Simulation summary

formula & symmetry & case & lab value & theory & remark & result \\
\hline
Cu₅AgP & P4/mmm, #123 & +6.75% [110]/[001] shear strain & - & optB88-vdW & - & density of states within about 0.2 eV of the Fermi energy 0.337 states/eV per atom; E(ε) − E(0) 5.783 meV/atom; shear stress τ 1.949 GPa \\
TiZr2C2 & Immm & +2% biaxial strain in the (001) plane & - & HSE12 & - & average volume per atom 14.6 Å3/atom \\
ZrRhNiCu & Pmmm, #47 & - & - & RPA@r²SCAN & - & formation energy per atom -0.49 eV/atom \\
Co in place of Ni at the interface of NiSi2(111) on Si(111), type B & - & 1.95×10¹⁴ per cm² & - & DFT-HSE06 & an idealized interface; the same calculation in r2SCAN failed its lab check & energy at the Ni site in the second atomic layer of NiSi₂ relative to the main interface site 0.00 eV; energy change on moving the impurity from the main interface site to the Ni site in the bulk of NiSi₂ -0.89 eV \\
Mg₂PdPt & I4/mmm, #139 & - & - & DFT-r2SCAN & - & average volume per atom 15.5 Å3/atom \\
CaHfTi₂O₇ & P-1, #2 & Nb incorporated on the Hf sublattice, Wyckoff position 2i (0.5, 0.76, 0.97) & - & r²SCAN with HSE06 band edges & - & zero-phonon energy for hole capture at a centre of charge 0 3.92 eV; Franck–Condon relaxation energy on hole trapping by the 0 charge state 0.49 eV; mean phonon energy ħω for hole capture at q = 0 83 meV; HR factor S, lower limit (h⁺ capture, charge state 0) 5.9; classical NMP hole-capture barrier (initial charge state 0) 6.03 eV; Eem (radiative h⁺ capture, initial charge 0) 3.43 eV \\
Ti₃Rh₂Pd & P4/mmm, #123 & - & - & DFT-r2SCAN & - & density of states within about 0.2 eV of the Fermi energy 1.252 states/eV per atom \\
Be₂(BO₃)(OH)·H₂O & Cc, #9 & - & - & DFT-HSE06 & - & calculated direct band gap 7.57 eV; calculated band gap including spin-orbit coupling 7.52 eV \\
NdMn₂Ge₂ & I4/mmm, #139 & - & - & DFT-r2SCAN & - & n(Nd 5d) per atom summed over filled states 2.3; normalized first moment of the occupied Nd 5d projected density of states about EF -2.61 eV; n(Mn 3d) per atom summed over filled states 5.6; normalized first moment of the occupied Mn 3d projected density of states about EF -3.16 eV; n(Ge 4s) per atom summed over filled states 1.4; normalized first moment of the occupied Ge 4s projected density of states about EF -9.17 eV \\
CuZnP & F-43m, #216 & non-spin-polarized & - & r²SCAN+rVV10 & - & formation energy per atom -0.13 eV/atom \\
titanium ditelluride (TiTe₂) & R-3m, #166 & - & TiTe2 (1T, CdI2-type trigonal, P-3m1): bulk modulus = 28.6 GPa (powder, high-pressure synchrotron XRD); TiTe2 (P-3m1): density = 6.24 g/cm³ & r²SCAN+rVV10 & - & elastic shear modulus 14.6 GPa; Young's modulus 37.3 GPa; lateral contraction ratio ν 0.28; crystallographic density Dx 5.94 g/cm³; bulk modulus B 25.6 GPa; universal anisotropic index 3.0 \\
Sr₄PtO₆ & R-3c, #167 & holes & - & r²SCAN + SOC & The holes are so heavy that they may hop rather than move in bands, which the calculation assumes & Seebeck coefficient (1e+18 cm⁻³ doping, 600 K) 792 μV/K; Seebeck coefficient (1e+19 cm⁻³ doping, 600 K) 594 μV/K; Seebeck coefficient (1e+20 cm⁻³ doping, 600 K) 395 μV/K; Seebeck coefficient (1e+21 cm⁻³ doping, 600 K) 193 μV/K \\
SrPb₂I₆ & C2/m, #12 & - & - & rVV10 & - & cell length a 8.076 Å; b-axis length 4.664 Å; unit-cell edge length c 20.95 Å; crystallographic density Dx 5.361 g/cm³; average nearest-neighbor distance ⟨dNN⟩ 3.286 Å; mean nearest-neighbour (NN) distance of iodine for a coordination number of 3 3.286 Å \\
In2NAs & P3m1 & -1.5% biaxial strain in the (10-10) plane & - & DFT-r2SCAN & - & average volume per atom 21.2 Å3/atom \\
Sr₃Cu₂Fe₂O₅S₂(1 0 1) & I4/mmm, #139 & FeO-terminated, with O beneath, from the bulk band edges & - & DFT-r2SCAN & - & surface EA 3.78 eV \\
SrMgZnAl₂ & I-4m2, #119 & - & - & WC & - & average volume per atom 22.5 Å3/atom \\
C₁₆H₂₄Cl₄CuN₂ & C2, #5 & - & - & PBEsol+SOC & - & highest spin moment of any atom 0.478 μ_B; maximum absolute local orbital moment 0.024 μ_B \\
Ba₂MgSe₃ & Pnma, #62 & - & - & DFT-HSE06 & - & clamped-ion dielectric permittivity ε(∞) 4.95; n 2.22; optical anisotropy Δn 0.009; sub-bandgap reflectance 0.144; electronic polarizability αe 24.9 Å³ per formula unit \\
GdNbO4 & C2/c & - & - & DFT-r2SCAN & - & one-dimensional rms displacement of Gd atoms at 0 K 0.031 Å; one-dimensional rms displacement of Nb atoms at 0 K 0.033 Å; one-dimensional rms displacement of O atoms at 0 K 0.057 Å \\
arsenopyrite-type cobalt diantimonide & - & - & - & r²SCAN + SOC & The undoped crystal's own electrons and holes change the coefficient by 10 μV/K or more up to 10²⁰ per cm³ at 300 K, up to 10²⁰ at 600 K and up to 10²¹ at 900 K, and the second set's often at heavier doping and lower temperature too. Those values, of which some even have their sign reversed, hang on the overlap, and on giving electrons and holes the same relaxation time. HSE06 gives these bands no gap & Seebeck coefficient along the maximum-conductivity direction at zero doping and T = 300 K -12 μV/K; Seebeck coefficient along the maximum-conductivity direction at zero doping and T = 600 K -25 μV/K; Seebeck coefficient along the maximum-conductivity direction at zero doping and T = 900 K -47 μV/K; undoped Seebeck coefficient along the second-best conducting direction at room temperature -14 μV/K; undoped Seebeck coefficient along the second-best conducting direction at 600 K -14 μV/K; undoped Seebeck coefficient along the second-best conducting direction at 900 K -4 μV/K \\
CdAsCl & P2₁/m, #11 & - & - & r²SCAN+rVV10 & - & calculated energy band gap 0.33 eV \\
CeRhSn₂ & Cmcm, #63 & - & - & DFT-r2SCAN & - & n(Ce 5d) per atom summed over filled states 2.1; normalized first moment of the occupied Ce 5d projected density of states about EF -2.35 eV; n(Ce 4f) per atom summed over filled states 1.2; normalized first moment of the occupied Ce 4f projected density of states about EF -0.40 eV; n(Rh 4d) per atom summed over filled states 8.5; normalized first moment of the occupied Rh 4d projected density of states about EF -2.43 eV \\
Rb₂SrCd₂O₄ & C2/m, #12 & - & - & DFT-HSE06 & - & calculated direct band gap 2.67 eV; calculated band gap including spin-orbit coupling 2.67 eV \\
Sr₂Pd₃PtGe₄ & P-4m2, #115 & - & - & DFT-r2SCAN & - & bulk modulus B 95 GPa \\